DFT results

According to HSE06 hybrid DFT, Be1 S4 Zn3 in No. 215 has a volume of 18 Å³ per atom. According to r²SCAN+SOC, cubic Na3Sb in No. 225 (remark: The undoped crystal's own electrons and holes change the coefficient by 10 μV/K or more up to 10¹⁸ per cm³ at 900 K, and the second set's often at heavier doping and lower temperature too. Those values hang on the gap, and on giving electrons and holes the same relaxation time. r2SCAN usually makes a gap too narrow. HSE06 gives these bands a gap of 0.96 eV) has a undoped Seebeck coefficient with scattering by density of states (600 K) of -850 μV/K and a undoped Seebeck coefficient with scattering by density of states (900 K) of -594 μV/K. At the DD-RSH-CAM level, a silver vacancy in ordered AgIn0.5Al0.5Se2 in No. 82 (2c position, (x, y, z) = (0, 0.5, 0.25)) shows a transition level above valence band (0/-1) of 0.09 eV and a transition level below conduction band (0/-1) of 2.01 eV. According to r2SCAN meta-GGA, ordered Ta0.5Nb0.5IrGe in No. 6 has an electron density of states mass of 0.35 m_e, an effective density of conduction states at 300 K of 5.2e+18 per cm³, a distance to the next conduction band of 0.06 eV, a hole mass of 0.75 m_e, a hole density of states mass of 2.2 m_e and an effective density of valence states at 300 K of 8.1e+19 per cm³. At the r²SCAN+U+rVV10 level, ordered K0.5Na0.5CoBr4 in No. 1 shows a nearest neighbours (Co–Br) of 2.31 Å, a nearest neighbours (Na–Br) of 2.94 Å and a nearest neighbours (K–Br) of 3.57 Å. According to r²SCAN+rVV10, As3 La6 P2 S1 in No. 12 has an electrons per atom (filled shells, La 5d) of 1.9, an electrons per atom (filled shells, La 4f) of 0.2, a band centre from the Fermi level (filled shells, La 4f) of -2.00 eV, an electrons per atom (filled shells, As 4s) of 1.5, a band centre from the Fermi level (filled shells, As 4s) of -10.20 eV and an electrons per atom (filled shells, As 4p) of 3.8. According to r²SCAN+rVV10, Cs2MgZnP2 in Ibam has an energy above hull of 15 meV/atom, a cohesive energy of 2.69 eV/atom and a density of 4.27 g/cm³. According to r2SCAN meta-GGA, Cl1 Na1 O3 in No. 198 has a volume of 14 Å³ per atom. In experiments on it, the volume is 14.18 Å³/atom (diffraction). According to r²SCAN+U, Ni1 O2 Se1 in No. 1 has a distance to the next valence band of its spin of 0.13 eV. According to r²SCAN+U+rVV10, Br12 Cu5 Mn1 in No. 12 has an electron mass within layers of 2.2 m_e, an electron density of states mass of 5.5 m_e, an effective density of conduction states at 300 K of 3.3e+20 per cm³, a distance to the next conduction band of its spin of 0.10 eV, a hole mass of 8.0 m_e and a hole mass within layers of 14 m_e. According to r2SCAN meta-GGA, Al2 Au10 Bi1 in No. 69 has an electrons per atom (filled shells, Bi 6p) of 3.0 and a band centre from the Fermi level (filled shells, Bi 6p) of -3.50 eV. At the HSE06 hybrid DFT level, the (110) surface of ordered AgInTe0.5Se1.5 in No. 5 (terminated by Ag over Se, from the bulk band edges) shows a surface ionization energy of 5.9 eV.